AlO$_2$SY (space group P4mm, #99) by r²SCAN → per-axis rms displacement of Y atoms from equilibrium at 298 K 0.063 Å, per-axis rms displacement of Al atoms from equilibrium at 298 K 0.064 Å, per-axis rms displacement of O atoms from equilibrium at 298 K 0.070 Å, per-axis rms displacement of S atoms from equilibrium at 298 K 0.074 Å
Ag2MgSnS4 (space group P-42m), at 300 K by r²SCAN → lattice thermal conductivity (κ$_l$) along [100] 1.3 W/(m·K), lattice thermal conductivity along [010] 1.3 W/(m·K), κ$_L$ along c 0.83 W/(m·K)
TiO$_2$(100) [P4$_2$/mnm] (distorted by relaxation) on TiC(100) [Fm$\bar{3}$m] by r2SCAN+rVV10 (remark: it rests on a soft mode; an idealized interface; this method failed its lab check) → relaxed-ion inverse interface capacitance 0.4 m²/F, interface contribution to EOT (relaxed ions) 0.1 Å
1T-titanium diselenide by optB86b-vdW → cell volume per atom 21 Å3/atom [experimental value: volume 21.60 Å³/atom (diffraction)]
CGeSi$_2$ (space group Pmc2$_1$, #26), neutral silicon vacancy (VSi) (site 4 of 4), 32-atom host supercell, chemical potentials taken from the elemental phases by LDA (remark: doubtful: it includes the strain energy of another functional's geometry) → formation enthalpy 2.2 eV
PbSnW$_6$ (space group Pm$\bar{3}$, #200), periodic 1/1 multilayer by optPBE-vdW → B$_0$ 229 GPa
C$_{24}$H$_{34}$N$_2$O$_{12}$ (space group P$\bar{1}$, #2) by r2SCAN+rVV10 → N 2p orbital occupancy per atom 3.9, band center ε_2p − E$_{VBM}$ of occupied N states -7.76 eV
N$_6$Sc$_5$Zr (space group C2/m, #12) by r²SCAN → cell volume per atom 11 Å3/atom
Al$_9$Sr$_3$Zn$_2$ (space group Immm, #71) by r²SCAN → cell volume per atom 21 Å3/atom
MgZr$_2$ (space group R$\bar{3}$m, #166) by r²SCAN → phonon-limited electrical resistivity at 300 K in the lowest-resistivity direction 42.17 micro-ohm cm
In$_6$O$_{12}$W (space group R$\bar{3}$, #148), neutral indium vacancy (VIn), In-rich chemical potentials by r²SCAN → formation enthalpy 7.8 eV
SrCaVO3 (space group P2/c), 2 + 2 superlattice by PBEsol (remark: not the ground state) → calculated E$_{gap}$ 0.0 eV
CaYO(BO3) (space group Pnma) by r²SCAN → mean Ca Bader volume 12.1 Å3, mean Y Bader volume 12.3 Å3, mean B Bader volume 1.7 Å3, mean O Bader volume 15.9 Å3
Cs3Be2PaO6 (space group P-3m1) by r2SCAN shifted to the HSE06 gap → index of refraction at 589 nm for light polarized perpendicular to the c-axis 1.83, refractive index for 589 nm light polarised parallel to the c-axis 1.82
B$_4$OsY (space group Pbam, #55) by r²SCAN → ρ × λ (worst axis) 35.8 ×10⁻¹⁶ Ω m²
Br$_7$KSr$_3$ (space group Cmcm, #63) by r2SCAN+rVV10 shifted to the HSE06 gap → n$_∞$ 1.71, electronic contribution to the dielectric constant 2.94, n(589 nm) 1.74, long-wavelength Δn 0.008, Δn(589 nm) 0.008, Abbe's number 36
AgBaMg$_4$Zn$_2$ (space group R$\bar{3}$m, #166) by r²SCAN → heat of formation -0.1 eV/atom
Aurivillius-phase Bi$_2$O$_9$W$_2$ (space group Pbcn, #60), lead atom occupying a bismuth lattice site (PbBi) by r2SCAN with HSE06 band edges → ZPL position for electron capture by a center of charge 0 2.56 eV, lattice relaxation energy for electron capture by the 0 charge state 0.90 eV, avg. phonon energy (e⁻ capture at q = 0) 61 meV, configuration-coordinate crossing-point barrier for electron capture by the 0 charge state 0.77 eV, PL peak position for radiative electron capture by the 0 charge state 1.66 eV, PL band width W(300 K) for electron capture by the 0 state 0.61 eV
As$_3$BiLa$_2$Rh$_4$ (space group P$\bar{4}$m2, #115) by r²SCAN → real relative permittivity (n² − k²) at 633 nm 2.3, imaginary relative permittivity (2nk) at 633 nm 15
CsPdBr3 (space group C2/m) by r2SCAN+D3(BJ)-ATM → lowest ω$_{opt}$(Γ) (< 0 if imaginary) 23.99 cm-1, direction-averaged optical dielectric constant 3.709, long-wavelength refractive index n$_∞$ averaged over polarisation directions 1.926
Cl$_8$Fe$_2$Mg (space group C2/m, #12) by HSE06 → calculated E$_{gap}$ 3.5 eV
TaGeSi (space group P3212), (2-1-11) surface by r²SCAN → surface energy per unit area 1.8 J m-2
CaGe$_2$PtRh (space group I$\bar{4}$m2, #119) by r²SCAN → heat of formation -0.8 eV/atom
F$_5$SbZn (space group P2$_1$/c, #14) by r²SCAN → electronic contribution to the dielectric constant 2.71, ε$_{ionic}$ 7.90, index of refraction 1.65, linear birefringence 0.059, below-bandgap Fresnel reflectance 0.060, electronic part of the polarisability (α$_{el}$) 8.48 Å³ per formula unit